Co4 Ge6 Hf1 in I-42m | PBEsol+DMFT | coefficient of the T-linear term in the electronic heat capacity 16.42 mJ/(mol K²)
Al1 Cu1 in Pnma | r2SCAN meta-GGA | phonon entropy at 50 K 3.8 J/(mol K) | phonon entropy at 100 K 15.8 J/(mol K) | phonon entropy at 200 K 39.4 J/(mol K) | phonon entropy at 298 K 56.6 J/(mol K) | phonon entropy at 600 K 89.8 J/(mol K) | phonon entropy at 1000 K 114.8 J/(mol K)
Hf2N2O in I4/mmm | GGA-PBEsol | lowest optical phonon frequency at Γ (imaginary shown as negative) 170.7 cm⁻¹ | average linear thermal expansion coefficient at 300 K 0.518 ×10⁻⁶ K⁻¹ | average Grüneisen parameter at 300 K 0.144 | Cp(300 K) 93.45 J/(mol K) | S at 298.15 K 104.75 J/(mol K)
Pd1 Sn2 in Fm-3m | PBEsol+DMFT | coefficient of the T-linear term in the electronic heat capacity 2.784 mJ/(mol K²) [lab value: Pd1 Sn2 (I41/acd): Sommerfeld coefficient = 5.13 mJ/(mol K²) (at low temperatures, from the heat capacity, on a single crystal)]
perovskite YGaO3 in Pnma | r2SCAN meta-GGA | mean atomic volume Vat (T = 300 K) 11.10 Å³ per atom | density at 300 K 6.18 g/cc | bulk modulus without zero-point or thermal effects 200 GPa | bulk modulus at 0 K 195 GPa | bulk modulus at 300 K 192 GPa | heat capacity at constant pressure (T = 300 K) 99.0 J/(mol K)
Cl8 Cu2 Ir1 in P-1 | r²SCAN+rVV10 | distance to the convex hull 12 meV per atom | E_coh 3.12 eV per atom | DOS at EF 0.43 per eV per atom | Sommerfeld parameter γ from the bare DOS at EF 11.0 mJ/(mol K²) | D_calc 4.17 g/cc | heat of formation with spin-orbit effects included -0.734 eV per atom
C1 Dy5 Ge3 in P6_3/mcm | r2SCAN meta-GGA | distance to the convex hull 29 meV per atom | DOS at EF 0.73 per eV per atom | Sommerfeld parameter γ from the bare DOS at EF 15.48 mJ/(mol K²) | D_calc 8.62 g/cc
Ti2W in I4/mmm | r2SCAN meta-GGA | distance to the convex hull 97 meV per atom | E_coh 5.72 eV per atom | DOS at EF 1.15 per eV per atom | Sommerfeld parameter γ from the bare DOS at EF 8.13 mJ/(mol K²) | D_calc 9.30 g/cc | heat of formation with spin-orbit effects included 0.071 eV per atom